Calculated properties

formula; space group; system; theory; static relative permittivity; measured
spinel Si₃N₄; -; -; GGA-PBEsol; 12.6; Si3N4 (amorphous): static permittivity = 7.2 (298 K)
ThCN; C2/m; +2% biaxial strain in the (100) plane; r²SCAN; 20.4; -
promethium tantalum oxide PmTaO₄; P2₁/c, no. 14; -; r²SCAN; 36.0; -
2H-SiC; P63mc; -1.5% biaxial strain in the (0001) plane; GGA-PBEsol; 10.4; unstrained SiC (α, P63mc): static permittivity = 9.7 (298 K, DC)
Cs₂GeH₆; Fm-3m, no. 225; -; GGA-PBEsol; 6.9; -
copper tin tungsten selenide Cu₆SnWSe₈; F-43m, no. 216; -; r²SCAN; 10.6; -
magnesium aluminum oxide MgAl₂O₄; R32, no. 155; -; r²SCAN; 6.0; MgAl2O4 (Fd-3m): static permittivity = 7.9 (polycrystal, 96.6% dense, 295 K, Hakki-Coleman microwave resonator)
AlVO₂F₄; Pc, no. 7; -; r2SCAN+rVV10; 12.3; -
InMoO4; C2/m; -; r2SCAN+rVV10; 65.7; -
Ca3AsBr3; Pm-3m; -; GGA-PBEsol; 11.0; -
Be2TeSe; P-4m2; -; GGA-PBEsol; 8.3; -
NaF; P42/m; -; r2SCAN+rVV10; 3.9; NaF (Fm-3m): static permittivity = 5.08 (298 K)
B1 MgS; -; ε_biax = +3% in the (001) plane, all other strains zero; GGA-PBE; 23.1; unstrained MgS (rock salt, Fm-3m): static permittivity = 11
Ge3N4; P31c; -2.4% biaxial strain in the (0001) plane; GGA-PBEsol; 10.1; Ge3N4 (phase not stated): static permittivity = 6.5 (film)
GaAl₄PAs₄; R3m, no. 160; (0001) plane strained biaxially by -1%; r²SCAN; 10.5; -
spinel CdAl₂S₄; Fd-3m, no. 227; -; GGA-PBEsol; 11.1; -